DFT results

211 MAX phase Ta$_{2}$AlC, at p = 5 GPa / r²SCAN / volume: 14 Å³ per atom
FeCr$_{3}$O$_{8}$ (space group #65) / r²SCAN / volume: 9 Å³ per atom
ordered Ba$_{0.5}$Sr$_{0.5}$MgPH (space group #156), 1/1 SL / r²SCAN / volume: 20 Å³ per atom
Sc2As (space group P4/nmm) / HSE / volume: 20 Å³ per atom
CoRh2Al4 (space group P4/mmm) / r²SCAN / volume: 14 Å³ per atom
kyanite (Al$_{2}$SiO$_{5}$) / r²SCAN / volume: 9 Å³ per atom [experiment: volume 9.17 Å³/atom (diffraction)]
Nb$_{6}$VSn (space group #65) / r²SCAN / volume: 18 Å³ per atom
ordered Ga$_{0.5}$Al$_{0.5}$BSb$_{2}$ (space group #8) / SevenNet-0 (machine-learned potential) / volume: 23 Å³ per atom
VRhPdCu (space group #99) / r²SCAN / volume: 13 Å³ per atom
LaYbSe2S (space group Cmc21), +0.75% uniaxial strain along [010] / GGA-PBEsol / volume: 25 Å³ per atom
Hf3In (space group P63/mmc) / MS1 / volume: 21 Å³ per atom
Ir$_{2}$AgZn$_{5}$ (space group #139), uniaxial strain ε = -1% along [100] / r²SCAN / volume: 14 Å³ per atom
Zr$_{2}$N$_{2}$Se (space group #194) / HSE / volume: 15 Å³ per atom
MgGe$_{2}$S$_{2}$Se (space group #71) / mBEEF / volume: 20 Å³ per atom
SiSSe (space group #12), -4.5% (001) biaxial strain / vdW-DF3-opt1 (remark: doubtful: it relaxed to a cell whose proportions differ from the given one's by over 8%) / volume: 24 Å³ per atom
AlNb3O6 (space group P1) / r²SCAN / volume: 12 Å³ per atom
CuCoCl$_{3}$I (space group #1) / GGA-PBEsol (remark: doubtful) / volume: 27 Å³ per atom
Sr$_{4}$As$_{3}$ (space group #220) / r2SCAN+rVV10 / volume: 30 Å³ per atom [experiment: Sr4As3 (Pbam): volume 30.46 Å³/atom (diffraction)]
TaRuNiCu (space group #119) / GGA-PBEsol / volume: 13 Å³ per atom
NbCu$_{2}$ (space group #71) / r²SCAN / volume: 14 Å³ per atom
BAlAs$_{2}$ (space group #25), +1.5% (001) biaxial strain / HSE / volume: 18 Å³ per atom
Ru5Pt4 (space group I4/mmm) / SevenNet-l3i5 (machine-learned potential) / volume: 15 Å³ per atom
TaCu8 (space group I4/mmm) / GGA-PBEsol / volume: 12 Å³ per atom
Cs$_{6}$OSe$_{2}$ (space group #164), at p = 0.5 GPa / HSE / volume: 38 Å³ per atom
Al2Pt3CuRu (space group I4mm, no. 107) / MACE-MPA-0 (machine-learned potential) / volume: 15 Å³ per atom
ordered Sr$_{0.5}$Ca$_{1.5}$CuO$_{3}$ (space group #8) / r2SCAN+U / volume: 13 Å³ per atom
CuGaGe (space group #216) / r2SCAN+rVV10 / volume: 16 Å³ per atom
WRu$_{3}$SiGe (space group #139) / GGA-PBEsol / volume: 13 Å³ per atom
FeRhPdZn (space group #216) / MACE-MPA-0 (machine-learned potential) / volume: 14 Å³ per atom
NiPbO$_{3}$ (space group #148) / HSE (remark: doubtful: it relaxed to a cell whose proportions differ from the given one's by over 8%) / volume: 17 Å³ per atom
Sc4AlB4N3 (space group R-3m) / GGA-PBEsol / volume: 10 Å³ per atom
NbRuAl (space group #63) / MACE-MPA-0 (machine-learned potential) / volume: 16 Å³ per atom